First-principles data

We ran optB88-vdW on Al3PN2 (Cmc21) (remark: doubtful: it includes the strain energy of another functional's geometry) and found that its excess enthalpy over a mechanical mixture of P63mc AlN and P63mc AlP is 149.4 meV atom⁻¹.
When AuZnCsSe2 (Cmme) is calculated with r²SCAN+rVV10, the heat of formation is -0.87 eV/atom.
We ran r2SCAN meta-GGA on CrNd2N2S (Pmmn) and found that its density is 6.60 g/cm^3, its decomposition energy ΔEd (compound minus competing phases) is 65 meV atom⁻¹ and its DOS at EF is 0.18 per eV per atom.
We ran DFT (PBEsol) on NiMgSi (Cmcm) and found that its density is 4.62 g/cm^3 and its DOS at EF is 0.21 per eV per atom.
We ran PBEsol+D3 on rock-salt NaBr and found that its conduction-band effective mass is 0.30 m₀.
We ran DFT (PBEsol) on gamma-TiAl (P4/mmm) (at 15 GPa) (remark: without LO-TO splitting) and found that its top zone-centre optical mode is 373 cm⁻¹.
We ran DFT (PBE) on HgS (Cmc2_1) and found that its theoretical band gap is 0.00 eV. Experimentally, HgS (P3121) has a band gap of 2.1 eV (red form).
When TaRhAl2 (P4/mmm) (on the lattice of TaRhCo2) is calculated with RPBE, the DOS near EF (about ±0.2 eV) is 0.468 states/eV per atom and the ⟨vF⟩ is 5.393 10⁵ m/s.
We ran DFT (PBEsol) on GaAl2P3 (P3m1) and found that its density is 2.945 g/cm^3, its avg. NN distance rNN is 2.363 angstrom, its lattice parameter a is 3.862 angstrom, its lattice parameter c is 9.456 angstrom and its Al-site bond length averaged over the 4 nearest neighbours is 2.366 angstrom.
We ran r2SCAN meta-GGA on rhombohedral perovskite NbKO3 and found that its density is 4.59 g/cm^3 and its atomisation energy per atom is 5.94 eV/atom. Measurements on NbKO3 (Amm2) find a density of 4.59 g/cm³ (298 K).
When CrFeZnO4 (Imma) is calculated with PBEsol+DMFT at 600 K, the magnetic-ion share of the DOS at whichever edge of that gap has the smaller share is 13 %.
When defect stannite In2CdTe4 is calculated with r²SCAN+rVV10, the density is 5.76 g/cm^3, the decomposition energy ΔEd (compound minus competing phases) is -16 meV atom⁻¹ and the atomisation energy per atom is 2.85 eV/atom. Measurements on In2CdTe4 (defect chalcopyrite, I-4) find a density of 5.9 g/cm³.
When Pd5Br2Cl8 (C2/m) is calculated with r²SCAN+rVV10, the heat of formation is -0.61 eV/atom.
When AlB2-type VB2 (P6/mmm) is calculated with DFT (PBEsol), the lattice parameter a is 2.982 angstrom, the lattice parameter c is 2.987 angstrom, the density is 5.240 g/cm^3, the avg. NN distance rNN is 1.907 angstrom, the minimum first-shell coordination distance d_min of V is 2.279 angstrom and the maximum distance from V to its first-shell neighbors is 2.279 angstrom. Experiment gives it a = 3.006, c = 3.056 Å and a density of 5.066 g/cm³ (hexagonal).
When a sheet of BiVSe4 (P2/m) (2 layers) is calculated with PBE+D3(BJ) (remark: doubtful: the cells may differ in a second way, such as a distortion that only some of them made, so their differences needn't come from the stated change), the cleavage energy Ecl is 0.52 J/m2.
We ran DFT (PBEsol) on D022 Al3V (ε = +4.5% along [110], all other strain components zero) (remark: doubtful) and found that its DOS near EF (about ±0.2 eV) is 0.222 states/eV per atom.
When vacancy-ordered double perovskite Rb2TeCl6 is calculated with rev-vdW-DF2, the density is 3.21 g/cm^3 and the decomposition energy ΔEd (compound minus competing phases) is -86 meV atom⁻¹. Experimentally, it has a density of 3.144 g/cm³ (K2PtCl6 type, 298 K, under toluene, pycnometry).
We ran r2SCAN meta-GGA on Rh7Sc4Si6 (I4/mmm) and found that its density is 6.58 g/cm^3, its decomposition energy ΔEd (compound minus competing phases) is 112 meV atom⁻¹, its atomisation energy per atom is 5.84 eV/atom and its DOS at EF is 0.45 per eV per atom.
When AlCo2B2 (Cmmm) is calculated with DFT (PBEsol), the net magnetization is 0.00 Bohr magnetons per atom.
When a nanosheet of SnSb2Te4 (R-3m) (2-layer) is calculated with rev-vdW-DF2 (remark: doubtful), the cleavage energy Ecl is 0.36 J/m2.
We ran r2SCAN meta-GGA on hexagonal Na3Sb (P63/mmc) and found that its volume is 29.1 Å³ per atom. When it is measured, the volume is 29.48 Å³/atom (diffraction).
When Pt is calculated with DFT-LDA, the incompressibility is 308 GPa. Measurements on Pt (Fm-3m) find a bulk modulus of 276 GPa (fcc).
When ReRhFeO6 (P-42_1m) is calculated with r²SCAN+rVV10, the ferromagnetic stabilization energy relative to the lowest competing magnetic order is -96 meV per magnetic atom.
When hexagonal La2O3 (P-3m1) (ε = -3.6% along [0001], all other strain components zero) is calculated with DFT-LDA, the theoretical Eg (direct) is 3.811 eV. Measurements on La2O3 (C-form, Ia-3) find an optical gap of 5.6 eV (film, onset of strong absorption, UV absorption edge).
When CrSb3 (Im-3) is calculated with r²SCAN+rVV10, the net magnetization is 0.75 Bohr magnetons per atom.
We ran r2SCAN meta-GGA on Zr4NiS8 (P3m1) and found that its density is 4.16 g/cm^3, its decomposition energy ΔEd (compound minus competing phases) is 23 meV atom⁻¹, its atomisation energy per atom is 5.58 eV/atom and its DOS at EF is 0.18 per eV per atom.
We ran r2SCAN meta-GGA on Zn3Rh (I4/mmm) (spin-restricted) and found that its heat of formation is -0.36 eV/atom.
We ran MACE-MPA-0 (machine-learned potential) on TaTiGe2 (P4/mmm) and found that its heat of formation is -0.25 eV/atom.
When Al8As7Sb (Pm) (+2% biaxial strain in the (001) plane, other dimensions held) is calculated with DFT (PBEsol) (remark: doubtful), the static dielectric constant ε0 is 12.3.
When ScAl3C2O2 (P3m1) is calculated with r2SCAN meta-GGA, the density is 3.27 g/cm^3, the decomposition energy ΔEd (compound minus competing phases) is 110 meV atom⁻¹ and the atomisation energy per atom is 6.09 eV/atom.
We ran PBE+U on VCoMn4O8 (P-1) and found that its heat of formation is -2.04 eV/atom.
When alpha-Ge3N4 is calculated with r2SCAN meta-GGA, the density is 5.24 g/cm^3, the decomposition energy ΔEd (compound minus competing phases) is -155 meV atom⁻¹ and the atomisation energy per atom is 4.56 eV/atom. Experimentally, it has a density of 5.25 g/cm³ (α).